Simulation summary

Experimentally, Ni2Mo3O8 (P63mc) has an ordered moment of 1.1 μB (hexagonal, polar honeycomb M2Mo3O8 type, single crystal, for Ni, 2 K, single-crystal neutron diffraction). At the r2SCAN level, Ni2Mo3O8 (P63mc, no. 186) (remark: doubtful: a label or description may not fit the structure that was computed) shows a density of states N(E) averaged over approximately E_F ± 0.4 eV of 0.261 states/eV per atom, a spin polarization ratio near the Fermi energy of -63.57 % and a largest local magnetic moment (spin contribution) of 1.647 μ_B.

At the HSE12s level, Ti6C2N (P42/mnm, no. 136) shows a density of states N(E) averaged over approximately E_F ± 0.4 eV of 0.420 states/eV per atom.